{"formula": "PbAs₂O₆", "sg": "P3̄1m, #162", "xc": "DFT (r2SCAN)", "electron Frohlich coupling": 2.08, "electron polaron binding [meV]": 103, "electron polaron mass [m_e]": 0.56, "hole Frohlich coupling": 2.72, "hole polaron binding [meV]": 138, "hole polaron mass [m_e]": 1.2}
{"formula": "HfNbCoGe₂", "sg": "C2/m, #12", "xc": "MACE-MPA-0 (machine-learned potential)", "volume [Å³/atom]": 15.9}
{"formula": "PtTe", "sg": "R3̄m, #166", "xc": "LDA (VWN)", "density of states within about 0.2 eV of the Fermi level [states/eV per atom]": 0.469, "mean Fermi velocity [10⁵ m/s]": 7.905}
{"formula": "Ru₃AgCu₂", "sg": "P4/mmm, #123", "xc": "DFT (LDA)", "remark": "doubtful: it includes the strain energy of another functional's geometry", "energy of formation [eV/atom]": 0.54}
{"formula": "V₄CrRu₅", "sg": "P4/mmm, #123", "xc": "DFT (r2SCAN)", "energy of formation [eV/atom]": -0.24}
{"formula": "ordered Hf₀.₂₅Zr₀.₇₅Pd₃", "sg": "P4/mmm, #123", "xc": "DFT (r2SCAN)", "electrons per atom (filled shells, Hf 5d)": 2.7, "band centre from the Fermi level (filled shells, Hf 5d) [eV]": -4.33, "electrons per atom (filled shells, Zr 4d)": 2.8, "band centre from the Fermi level (filled shells, Zr 4d) [eV]": -4.18, "electrons per atom (filled shells, Pd 4d)": 9.2, "band centre from the Fermi level (filled shells, Pd 4d) [eV]": -4.32}
{"formula": "CaB5O7F3", "sg": "Cmc21", "case": "electrons", "xc": "r²SCAN with spin–orbit coupling", "highest power factor over relaxation time (300 K) [×10¹⁰ W/(m K² s)]": 3.3, "highest power factor over relaxation time (600 K) [×10¹⁰ W/(m K² s)]": 9.0, "highest power factor over relaxation time (900 K) [×10¹⁰ W/(m K² s)]": 14}
{"formula": "rutile titanium dioxide", "case": "(V_O + Ga_Ti) complex", "xc": "hybrid DFT (HSE06)", "remark": "sensitive to the host's soft mode", "net spin moment (charge +2) [μB]": 1, "net spin moment (charge +1) [μB]": 0, "net spin moment (charge 0) [μB]": 1}
{"formula": "Mg₂Cr₃O₈", "sg": "P6₃mc, #186", "xc": "hybrid DFT (HSE06)", "Young's modulus in HSE06 [GPa]": 195, "shear modulus [GPa]": 75, "bulk modulus [GPa]": 160, "longitudinal sound speed [km/s]": 7.95}
{"formula": "CsNb16Si4Te16", "sg": "I4/m", "xc": "r²SCAN+rVV10", "net moment [μB/atom]": 0.00}
{"formula": "Ag₂GaScS₄", "sg": "I4̄, #82", "xc": "PBEsol0", "calculated smallest direct gap [eV]": 3.687}
{"formula": "Zr₂S", "sg": "P3̄m1, #164", "case": "Te_S, on 1 of 9 sublattice sites", "xc": "r²SCAN-L", "remark": "doubtful: it includes the strain energy of another functional's geometry", "substitution energy [eV]": 3.02}
{"formula": "Sr₄Hf₃O₁₀", "sg": "I4/mmm, #139", "xc": "r²SCAN with spin–orbit coupling", "valence spin splitting [meV]": 0.00, "valence spin splitting coefficient α [eV Å]": 0.00, "conduction spin splitting [meV]": 0.00, "conduction spin splitting coefficient α [eV Å]": 0.00}
{"formula": "VRu₂Rh₈", "sg": "C2/m, #12", "xc": "DFT (r2SCAN)", "width of hyperbolic range [eV]": 0.00, "mean interband ε2 from 800 to 2500 nm": 125}
{"formula": "ordered Mg₀.₅Zn₀.₅O", "sg": "P4̄2₁m, #113", "case": "neutral V_Zn (site 1 of 2), supercell of 32 atoms", "xc": "DFT (r2SCAN)", "remark": "doubtful", "net spin moment of the cell [μB]": 0.000}
{"formula": "SeO2", "sg": "P42/mbc", "measured": "volume = 14.65 Å³/atom (173 K, diffraction)", "xc": "HSEsol", "volume [Å³/atom]": 14.4}
{"formula": "CeMnPuO₆", "sg": "P4₂nm, #102", "xc": "r²SCAN+U", "effective density of valence states at 300 K [per cm³]": 3.6e+19, "distance to the next valence band of its spin [eV]": 0.29, "distance to the valence top of the other spin [eV]": 1.47}
{"formula": "C₄H₉N₇", "sg": "P2₁/m, #11", "case": "at 4 GPa", "xc": "HSE06+D3(BJ)", "calculated smallest direct gap [eV]": 6.168}
{"formula": "HfZrMoRh", "sg": "P4mm, #99", "case": "at 9 GPa", "xc": "hybrid DFT (HSE06)", "lowest optical phonon at the zone centre (negative if imaginary) [cm⁻¹]": 93.94}
{"formula": "FeRh₂Al₃", "sg": "P4/mmm, #123", "xc": "optB88-vdW", "remark": "doubtful: it includes the strain energy of another functional's geometry", "energy of formation [eV/atom]": -0.81}
{"formula": "LiLuPdSn", "sg": "F4̄3m, #216", "xc": "DFT (LDA)", "lowest optical phonon at the zone centre (negative if imaginary) [cm⁻¹]": 140.8, "birefringence (extraordinary less ordinary index)": 0.000}
{"formula": "Ag2CuAsSe4", "sg": "I-4", "xc": "hybrid DFT (HSE06)", "calculated band gap [eV]": 0.62}
{"formula": "Pt₂Au₃", "sg": "R3̄m, #166", "xc": "DFT (r2SCAN)", "volume [Å³/atom]": 16.5}
{"formula": "europium hydride bromide", "sg": "P4/nmm, #129", "xc": "DFT (r2SCAN)", "nearest neighbours (Eu–H) [Å]": 2.46, "nearest neighbours (Eu–Br) [Å]": 3.15}